Computed values

Sr8PtSi2O14 (C2) by r²SCAN → main Raman peak position 493 cm-1, % of total integrated Raman intensity in the dominant peak 17, absolute Raman scattering efficiency of the strongest line 69 ×10⁻⁹ per cm per sr, total Raman scattering efficiency 400 ×10⁻⁹ per cm per sr, isotropic average of the electronic dielectric tensor 3.49
Cs2Al2Si3O10 (Fdd2) by r²SCAN → main Raman peak position 526 cm-1, % of total integrated Raman intensity in the dominant peak 16, absolute Raman scattering efficiency of the strongest line 12 ×10⁻⁹ per cm per sr, total Raman scattering efficiency 74 ×10⁻⁹ per cm per sr, isotropic average of the electronic dielectric tensor 2.40
Ag2MgGeS4 (Pmn21, no. 31) by r²SCAN → main Raman peak position 360 cm-1, % of total integrated Raman intensity in the dominant peak 31, absolute Raman scattering efficiency of the strongest line 1600 ×10⁻⁹ per cm per sr, total Raman scattering efficiency 5000 ×10⁻⁹ per cm per sr, isotropic average of the electronic dielectric tensor 5.60
La2NTeF (I-4m2, no. 119) by r²SCAN → main Raman peak position 66 cm-1, % of total integrated Raman intensity in the dominant peak 31, absolute Raman scattering efficiency of the strongest line 730 ×10⁻⁹ per cm per sr, total Raman scattering efficiency 2400 ×10⁻⁹ per cm per sr, isotropic average of the electronic dielectric tensor 6.96
CdIn4P4S (R3m) by r2SCAN+rVV10 and r2SCAN → main Raman peak position 332 cm-1, % of total integrated Raman intensity in the dominant peak 22, absolute Raman scattering efficiency of the strongest line 630 ×10⁻⁹ per cm per sr, total Raman scattering efficiency 2900 ×10⁻⁹ per cm per sr, isotropic average of the electronic dielectric tensor 8.76
Sr4Bi2O (I4mm, no. 107) by r2SCAN+rVV10 and r2SCAN → main Raman peak position 98 cm-1, % of total integrated Raman intensity in the dominant peak 26, absolute Raman scattering efficiency of the strongest line 440 ×10⁻⁹ per cm per sr, total Raman scattering efficiency 1700 ×10⁻⁹ per cm per sr, isotropic average of the electronic dielectric tensor 8.10
SnPO3F (P21/c, no. 14) by r2SCAN+rVV10 and r2SCAN → main Raman peak position 247 cm-1, % of total integrated Raman intensity in the dominant peak 27, absolute Raman scattering efficiency of the strongest line 110 ×10⁻⁹ per cm per sr, total Raman scattering efficiency 410 ×10⁻⁹ per cm per sr, isotropic average of the electronic dielectric tensor 3.11
SmPO4 (P6422) by r²SCAN → main Raman peak position 1002 cm-1, % of total integrated Raman intensity in the dominant peak 27, absolute Raman scattering efficiency of the strongest line 43 ×10⁻⁹ per cm per sr, total Raman scattering efficiency 160 ×10⁻⁹ per cm per sr, isotropic average of the electronic dielectric tensor 2.78
Sm3AgSiS7 (P63, no. 173) by r²SCAN → main Raman peak position 395 cm-1, % of total integrated Raman intensity in the dominant peak 24, absolute Raman scattering efficiency of the strongest line 370 ×10⁻⁹ per cm per sr, total Raman scattering efficiency 1500 ×10⁻⁹ per cm per sr, isotropic average of the electronic dielectric tensor 6.84
KZn(CO3)F (P-6c2, no. 188) by r²SCAN → main Raman peak position 333 cm-1, % of total integrated Raman intensity in the dominant peak 34, absolute Raman scattering efficiency of the strongest line 32 ×10⁻⁹ per cm per sr, total Raman scattering efficiency 95 ×10⁻⁹ per cm per sr, isotropic average of the electronic dielectric tensor 2.47
Ba2CaC6O6N6 (R-3, no. 148) by r²SCAN → main Raman peak position 175 cm-1, % of total integrated Raman intensity in the dominant peak 31, absolute Raman scattering efficiency of the strongest line 110 ×10⁻⁹ per cm per sr, total Raman scattering efficiency 360 ×10⁻⁹ per cm per sr, isotropic average of the electronic dielectric tensor 3.20
Pb3SnTe4 (Pmn21) by r2SCAN+rVV10 and r2SCAN → main Raman peak position 75 cm-1, % of total integrated Raman intensity in the dominant peak 20, absolute Raman scattering efficiency of the strongest line 79000 ×10⁻⁹ per cm per sr, total Raman scattering efficiency 390000 ×10⁻⁹ per cm per sr, isotropic average of the electronic dielectric tensor 14.47 [observed: Sn0.25Pb0.75Te (alloy, Fm-3m): electronic permittivity 38 (film, 300 K, infrared reflectivity)]
Mg2SiSe4 (I-42m, no. 121) by r2SCAN+rVV10 and r2SCAN → main Raman peak position 113 cm-1, % of total integrated Raman intensity in the dominant peak 46, absolute Raman scattering efficiency of the strongest line 530 ×10⁻⁹ per cm per sr, total Raman scattering efficiency 1200 ×10⁻⁹ per cm per sr, isotropic average of the electronic dielectric tensor 4.62
Ca2Ga2SiO6(OH)2 (I-42m, no. 121) by r²SCAN → main Raman peak position 504 cm-1, % of total integrated Raman intensity in the dominant peak 40, absolute Raman scattering efficiency of the strongest line 69 ×10⁻⁹ per cm per sr, total Raman scattering efficiency 170 ×10⁻⁹ per cm per sr, isotropic average of the electronic dielectric tensor 2.88
Al4SiC4 (P63mc, no. 186) by r²SCAN → main Raman peak position 896 cm-1, % of total integrated Raman intensity in the dominant peak 36, absolute Raman scattering efficiency of the strongest line 450 ×10⁻⁹ per cm per sr, total Raman scattering efficiency 1300 ×10⁻⁹ per cm per sr, isotropic average of the electronic dielectric tensor 7.13
LaWBO6 (P21) by r²SCAN → main Raman peak position 931 cm-1, % of total integrated Raman intensity in the dominant peak 24, absolute Raman scattering efficiency of the strongest line 210 ×10⁻⁹ per cm per sr, total Raman scattering efficiency 870 ×10⁻⁹ per cm per sr, isotropic average of the electronic dielectric tensor 3.77